First-principles data

DFT (r2SCAN) gives orthoferrite TbFeO3 an enthalpy of formation of -2.84 eV/atom. In the lab, it shows a formation enthalpy of -1384 kJ/mol (compiled experimental thermochemistry).
DFT (r2SCAN) gives Ca2Rh2Sb (calcium rhodium antimonide) in C2/c a single-crystal elastic constant C11 of 136 GPa, a single-crystal elastic constant C12 of 54.3 GPa, a single-crystal elastic constant C13 of 70.1 GPa, a single-crystal elastic constant C22 of 104 GPa, a single-crystal elastic constant C23 of 54.1 GPa and a single-crystal elastic constant C33 of 132 GPa.
r²SCAN+D4 predicts that silicon pyrophosphate (SiP2O7) in Pa-3 (remark: the highest of several) has a LO phonon frequency at Γ of 1353 cm-1.
DFT (r2SCAN) predicts that La2Au2SnSi in P3m1 has a 5d orbital population per La atom (occupied states) of 2.0, an occupied La 5d band center relative to the Fermi level of -2.75 eV, a 4f orbital population per La atom (occupied states) of 0.2, an occupied La 4f band center relative to the Fermi level of -1.98 eV, a 5d orbital population per Au atom (occupied states) of 9.5 and an occupied Au 5d band center relative to the Fermi level of -5.27 eV.